Compound	Symmetry	System	Method	Remark	Result	experimental value
monoclinic SrAgCrTe₃ (010) surface	#11	t_film = 8.4 Å	HSE06	-	surface ionization energy 5.01 eV	-
CoIrAsO6	P-31c	-	r2SCAN+U	-	states at the Fermi level 0.13 per eV per atom	-
hexagonal Ca₂InCuP₂	#187	-	LDA	-	lowest optical phonon at the zone centre (negative if imaginary) -134.9 cm⁻¹	-
triclinic NdFeGe₂	#2	-	r²SCAN	-	mean Bader charge (Nd) 1.52 e; mean Bader charge (Fe) -0.05 e; mean Bader charge (Ge) -0.73 e	-
orthorhombic MgZnO₂	#65	at 1.5 GPa	HSE06+BSE	-	refractive index at 589 nm with excitons 1.909	-
monoclinic Cs₃PaPu₂Te₆	#12	-	r2SCAN+rVV10	-	states at the Fermi level 0.89 per eV per atom	-
monoclinic Hg₃TeSe₂	#9	-	r2SCAN+rVV10	-	shear modulus 12.7 GPa; Young's modulus 35.0 GPa; Poisson ratio 0.38; density 7.97 g/cm³; hydrostatic bulk modulus 49.1 GPa; universal anisotropy index 1.6	-
monoclinic Cs₃La₂NpTe₆	#12	-	r2SCAN+rVV10	-	effective density of valence states at 300 K 2.3e+19 per cm³; distance to the next valence band of its spin 0.18 eV; distance to the valence top of the other spin 0.68 eV	-
triclinic Ga₄In₂N₂SbAs₃	#1	-	PET-OMAD-S (machine-learned potential)	-	transverse speed of sound in a polycrystal 2.570 km/s; elastic Debye temperature 310.8 K	-
rhombohedral HfZnPN	#166	-	HSE06 + SOC	-	undoped Seebeck coefficient with scattering by density of states (600 K) 546 μV/K; undoped Seebeck coefficient with scattering by density of states (900 K) 352 μV/K	-
orthorhombic MnAl₂O₄	#62	-	r2SCAN+U	-	free path beyond which half of the heat is carried at 300 K by the Boltzmann equation in r2SCAN+U 27.9 nm; share of the heat-carrying phonons' scattering that is by four-phonon collisions at 300 K by the Boltzmann equation in r2SCAN+U 4.9 %	-
NaLaHgF6	P3	-	r²SCAN	-	quadrupole coupling size (La) 13.9 MHz; highest NQR line (La) 2.98 MHz	-
triclinic BaBiO(AsO₄)	#2	-	r²SCAN	-	mean electron effective mass 0.94 m_e	-
tetragonal PtMn	#123	uniaxial [001] strain of +1.6%	PBEsol	-	volume 14.0 Å³/atom	unstrained PtMn (P4/mmm): volume 14.66 Å³/atom (diffraction)
orthorhombic Ca₂Rh₂Ge	#43	-	r²SCAN	-	interband ε2 (0.5 eV) 47; interband ε2 (0.75 eV) 38; interband ε2 (1 eV) 26; interband ε2 (1.25 eV) 21; interband ε2 (1.5 eV) 19; interband ε2 (2 eV) 14	-
Ir(001) on La₂SiO₅(100)	-	-	r2SCAN+rVV10 with HSE06 band edges	-	electron barrier 3.37 eV	-
tetragonal Fe₅GaSi₂	#139	cell parameters taken from Fe₅GaGe₂	LDA	-	net magnetic moment 0.36 μB/atom	-
hexagonal BaPdAs	#187	-	PBEsol	-	volume 25.2 Å³/atom	-
monoclinic Sr₆Bi₂SbN	#14	-	r2SCAN+rVV10	-	distance to the next valence band 0.00 eV	-
I41/amd YSi2(103) on Fm-3m CaO(100), fit 2	-	-	r2SCAN+rVV10	this method failed a lab check: work of separation	work of separation 0.804 J/m²	-
triclinic NbW₃(PO₄)₆	#1	-	r2SCAN+U	-	energy above hull 15 meV/atom; density 4.20 g/cm³	-
rhombohedral ScZr₃Fe₈	#160	-	r2SCAN + SOC	-	magnetic anisotropy constant 0.060 MJ/m³; magnetic anisotropy energy 0.0083 meV per magnetic atom; magnetic anisotropy field 0.16 T; magnetic hardness parameter 0.30; bound on the energy product 98 kJ/m³; spin magnetisation 0.92 T	-
orthorhombic Ca₆Ag₂Ga	#69	-	r²SCAN	-	nearest neighbours (Ca–Ag) 3.15 Å; nearest neighbours (Ca–Ga) 3.16 Å	-
amorphous Ge33Te35Se32	-	-	r2SCAN+rVV10	a learned potential made the glass	density 4.897 g/cm³; Young's modulus 19.739 GPa; mean coordination 2.673; mean bond length 2.529 Å; formation energy -0.062 eV/atom	-